DFT results

manganic fluoride (space group Pm-3m)
functional: optB88-vdW
volume: 14.1 A^3/atom
lab value: MnF3 (C2/c): volume 12.55 Å³/atom (diffraction)